{"formula": "C6H16Cl4N2O4Pd", "sg": "P-1", "xc": "r2SCAN+rVV10", "energy above hull (E_hull) [meV atom⁻¹]": 107, "cohesive energy (E_coh) [eV/atom]": 4.07, "theoretical density [g/cm³]": 1.98}
{"formula": "CuSbS", "sg": "Pnma", "xc": "DFT (r2SCAN)", "stiffness coefficient c44 [GPa]": 31.8, "stiffness coefficient c55 [GPa]": 38.7, "stiffness coefficient c66 [GPa]": 14.9}
{"formula": "TiO2 (titania)", "sg": "P42/nmc", "case": "(1 1 2) face", "xc": "DFT (r2SCAN)", "surface ionization energy [eV]": 7.8, "expt.": "TiO2 (phase not stated): surface ionisation energy 7.3 eV"}
{"formula": "RuNi2Cr", "sg": "Pmmn", "xc": "DFT (r2SCAN)", "stiffness coefficient c44 [GPa]": 101, "stiffness coefficient c55 [GPa]": 79.7, "stiffness coefficient c66 [GPa]": 75.5}
{"formula": "Al5NiFe", "sg": "Amm2", "case": "(1 0 0) face, spin-paired calculation", "xc": "DFT (r2SCAN)", "specific surface energy [J m⁻²]": 1.5}
{"formula": "K3InNb2O8", "sg": "P-3m1", "xc": "DFT (r2SCAN)", "electron effective mass m* [m0]": 1.02}
{"formula": "Mg2Ca2GeSi", "sg": "P4mm", "case": "holes", "xc": "r2SCAN with spin–orbit coupling", "remark": "The undoped crystal's own electrons and holes change the coefficient by 10 μV/K or more up to 10¹⁸ per cm³ at 300 K, up to 10¹⁹ at 600 K and up to 10²⁰ at 900 K, and the second set's often at heavier doping and lower temperature too. Those values hang on the gap, and on giving electrons and holes the same relaxation time. r2SCAN usually makes a gap too narrow. HSE06 gives these bands a gap of 0.45 eV", "maximum PF/τ at 300 K [×10¹⁰ W/(m K² s)]": 21, "maximum PF/τ at 600 K [×10¹⁰ W/(m K² s)]": 45, "maximum PF/τ at 900 K [×10¹⁰ W/(m K² s)]": 62}
{"formula": "Er3CeS6", "sg": "P21/m", "case": "temp. 300 K", "xc": "DFT (r2SCAN)", "lattice contribution to the thermal conductivity [W/(m·K)]": 3.4, "phonon thermal conductivity of the isotopically pure crystal [W/(m·K)]": 3.5, "polycrystalline lattice thermal conductivity (100 nm grain size) [W/(m·K)]": 2.3, "phonon thermal diffusivity Dph [mm²/s]": 2.1, "CV/V [MJ/(m³ K)]": 1.65, "heat-capacity-weighted anharmonic linewidth-to-frequency ratio in percent": 1.7}
{"formula": "ordered Zr0.8Ti0.2Fe", "sg": "P4/mmm", "xc": "r2SCAN with spin–orbit coupling", "spin magnetization [T]": 0.29}
{"formula": "ErSi (erbium monosilicide)", "sg": "Cmcm", "xc": "rVV10", "lattice parameter a [Å]": 4.248, "length of lattice vector b [Å]": 10.465, "unit-cell parameter c [Å]": 3.814, "expt.": "a = 4.19, b = 10.35, c = 3.78 Å (diffraction, on the paper's own axes)"}
{"formula": "MnTiB2O6", "sg": "R-3", "case": "temp. 600 K", "xc": "r2SCAN+U", "upper cut-off frequency enclosing 50% of the integrated spectral thermal conductivity κ(ω) for 100 nm grains [cm^-1]": 122, "upper cut-off frequency enclosing 90% of the integrated spectral thermal conductivity κ(ω) for 100 nm grains [cm^-1]": 373}
{"formula": "PrKS2", "sg": "R-3m", "case": "temp. 300 K", "xc": "r2SCAN+rVV10", "upper cut-off frequency enclosing 50% of the integrated spectral thermal conductivity κ(ω) for 100 nm grains [cm^-1]": 76, "upper cut-off frequency enclosing 90% of the integrated spectral thermal conductivity κ(ω) for 100 nm grains [cm^-1]": 134}
{"formula": "Al3LuPb2O8", "sg": "Pn-3m", "xc": "DFT (r2SCAN)", "Lu 4f PDOS per atom integrated over occupied states": 14, "DOS-weighted average of E − E_VBM over occupied Lu 4f states [eV]": -2.38, "Al 3p PDOS per atom integrated over occupied states": 0.7, "DOS-weighted average of E − E_VBM over occupied Al 3p states [eV]": -3.40, "O 2p PDOS per atom integrated over occupied states": 5.1, "DOS-weighted average of E − E_VBM over occupied O 2p states [eV]": -2.24}
{"formula": "Be7Cu5Ni", "sg": "R3m", "xc": "DFT (r2SCAN)", "shear modulus μ [GPa]": 92, "Young's modulus E [GPa]": 231}
{"formula": "OsAsSe", "sg": "P21/c", "xc": "DD-RSH-CAM", "theoretical min. direct gap [eV]": 1.862}
{"formula": "Y3Pd8Ag", "sg": "R3m", "xc": "DFT (r2SCAN)", "DOS at EF [per eV per atom]": 0.49}